Simulation summary

We ran r2SCAN meta-GGA on RuAuAl2 [Cmmm] and found that its energy above hull is 94 meV/atom, its cohesive energy is 4.76 eV/atom, its states at Fermi level is 0.32 per eV per atom, its unenhanced Sommerfeld coefficient is 3.00 mJ/(mol K²), its density is 10.15 g/cm³ and its formation energy with spin-orbit coupling is -0.553 eV/atom.

When amorphous (Nb₂O₅)₀.₉₃(La₂O₃)₀.₀₇ is calculated with r²SCAN+rVV10 (remark: a learned potential made the glass), the vibrational entropy at 300 K is 2.41 k_B per atom and the zero-point energy is 70.6 meV/atom.

When YMgZnIn [F-43m] is calculated with r2SCAN meta-GGA, the energy above hull is 87 meV/atom, the cohesive energy is 2.79 eV/atom, the states at Fermi level is 0.25 per eV per atom, the unenhanced Sommerfeld coefficient is 2.32 mJ/(mol K²) and the density is 5.52 g/cm³.

When Ba₂Cr₃As₂O₂ [I4/mmm] is calculated with r2SCAN meta-GGA, the energy above hull is 17 meV/atom, the cohesive energy is 4.39 eV/atom, the states at Fermi level is 0.40 per eV per atom, the unenhanced Sommerfeld coefficient is 8.46 mJ/(mol K²) and the density is 5.89 g/cm³.

We ran PBEsol+DMFT on ordered Co₂Ge₀.₅Si₀.₅ [P4/mmm] and found that its electronic heat capacity coefficient γ is 19.368 mJ/(mol K²).

When zinc-blende AlAs is calculated with r2SCAN meta-GGA, the mean linear thermal expansion coefficient at 300 K is 4.313 10⁻⁶/K, the mean Grüneisen parameter at 300 K is 0.622, the heat capacity at constant pressure at 300 K is 43.98 J/(mol K) and the entropy at 298.15 K is 53.04 J/(mol K). In experiments on AlAs (F-43m), the linear thermal expansion coefficient is 5.2 10⁻⁶/K (300 K), the Grüneisen parameter is 0.66 (high-temperature value, thermal expansion), the heat capacity is 45.8 J/(mol K) (300 K) and the standard entropy is 60.2 J/(mol K) (cubic, 298 K).

We ran r2SCAN meta-GGA on Mn₂TiS₄ [Imma] and found that its vibrational entropy (50 K) is 17.5 J/(mol K), its vibrational entropy (100 K) is 61.6 J/(mol K), its vibrational entropy (200 K) is 145.6 J/(mol K), its vibrational entropy (298 K) is 206.5 J/(mol K), its vibrational entropy (600 K) is 322.7 J/(mol K) and its vibrational entropy (1000 K) is 410.9 J/(mol K).

When amorphous Si₀.₆₂B₀.₃₁Al₀.₀₇O₀.₅₂₅N₀.₈₅₇ is calculated with r²SCAN+rVV10 (remark: a learned potential made the glass), the vibrational entropy at 300 K is 1.29 k_B per atom and the zero-point energy is 117 meV/atom.

When ZnTiN₂ [Pna2₁] (element: Zn) is calculated with r²SCAN, harmonic, the ratio of the lowest phonon gap's upper edge to its lower (1 if there is no gap) by r2SCAN is 1.18, the zero-point energy by r2SCAN is 72.3 meV per atom, the vibrational entropy at 298 K by r2SCAN is 71.6 J/(mol K), the mean frequency of Zn's vibrations by r2SCAN is 169 cm⁻¹, the mean force constant of Zn by r2SCAN is 134 N/m and the root-mean-square displacement of Zn along one axis at 0 K by r2SCAN is 0.0422 Å.

When Ta₃SiN₄ [Pm-3m] is calculated with r2SCAN meta-GGA, the energy above hull is 782 meV/atom, the cohesive energy is 6.49 eV/atom, the states at Fermi level is 0.37 per eV per atom, the unenhanced Sommerfeld coefficient is 6.88 mJ/(mol K²), the density is 12.29 g/cm³ and the formation energy with spin-orbit coupling is -0.525 eV/atom.

We ran r2SCAN meta-GGA on Ba2Ru2P2N [C2/m] and found that its energy above hull is 88 meV/atom, its cohesive energy is 4.94 eV/atom, its states at Fermi level is 0.41 per eV per atom, its unenhanced Sommerfeld coefficient is 6.79 mJ/(mol K²) and its density is 6.40 g/cm³.

When Ba3SrRhO6 [R-3c] is calculated with r2SCAN meta-GGA, the isochoric heat capacity (50 K) is 57 J/(mol K), the isochoric heat capacity (100 K) is 125 J/(mol K), the isochoric heat capacity (200 K) is 205 J/(mol K), the isochoric heat capacity (298 K) is 238 J/(mol K), the isochoric heat capacity (600 K) is 264 J/(mol K) and the isochoric heat capacity (1000 K) is 271 J/(mol K).